Calculated properties

formula	symmetry	system	functional	result	experiment
SrCa12Zn6	Im-3, cubic	-	r2SCAN	real permittivity ε′ at 633 nm -9.5; imaginary dielectric function ε_2(633 nm) 6.0	-
AlSnAsO6	P-31c	-	r2SCAN	modulus of rigidity 136 GPa; elastic modulus (E) 341 GPa; Poisson's ratio 0.25; D_calc 5.94 g/cm^3; B 226 GPa; A_U 0.13	-
InAlAsSb(11-20)	R3m, rhombohedral	10.8 Å film	SevenNet-0+D3(BJ) (machine-learned potential)	E_surf 0.57 J/m²	-
Li2WBr6	R-3, rhombohedral	-	r²SCAN+U+rVV10	electron eff. mass (ab plane) 1.9 m₀; electron effective mass along c 1.6 m₀	-
TiSi2 on top of BeTe(001)	-	-	r2SCAN	interface energy per unit area 1.28 J/m²	-
Cs5Cu3I2Cl6	Cmcm, orthorhombic	-	r²SCAN+rVV10	electric field gradient (EFG) V_zz at iodine nuclei 23.4 ×10²¹ V/m²; η of the EFG at I 0.67; absolute value of the nuclear quadrupole coupling constant of iodine 390 MHz; position of the highest-frequency peak in the iodine NQR spectrum 109 MHz	-
Pb2Sn4S3Se3	P-3m1	As substituting for Se (next to 6 Sn), 1 in 9	r2SCAN	lattice parameter along the a axis 4.216 angstrom; unit-cell parameter c 20.55 angstrom; mean dopant–neighbour distance over the 6 closest atoms 2.879 angstrom; ΔV/V (per-atom volumes) -0.379 %	-
SrGeO3	Pm-3m, cubic	-	revTPSS	calculated E_g (direct) 1.08 eV	smallest direct gap 3.5 eV (cubic perovskite)
Ti2FeIr	Fm-3m	-	r2SCAN	net magnetic moment μ 0.21 μB/atom	-
La8Si5Sb	I-4, tetragonal	-	r2SCAN	unscreened Drude ħω_p 1.33 eV; smallest eigenvalue of the unscreened plasma frequency tensor 1.08 eV; lowest volume plasmon energy E_p 13.03 eV; percentage of solar radiation absorbed by an opaque slab 53 %; fraction of daylight transmitted by a 10-nm-thick film 31 %; width of the hyperbolic frequency range 0.00 eV	-
zinc-blende GaAs	F-43m	-	r²SCAN shifted to the HSE06 gap	long-wavelength index of refraction 3.26; optical dielectric constant 10.7; index of refraction n for 589 nm light 3.75; direct-transition absorption onset at α = 1 × 10⁴ cm⁻¹ 1.40 eV; calculated energy difference ΔE (absorption onset minus band gap) 0.04 eV; direct-transition absorption onset at α = 10 × 10⁴ cm⁻¹ 2.62 eV	refractive index 3.5 (approximate), electronic permittivity 10.92
GaAlO3	R3c, rhombohedral	-	PBEsol	atomic volume 9.1 Å3/atom	-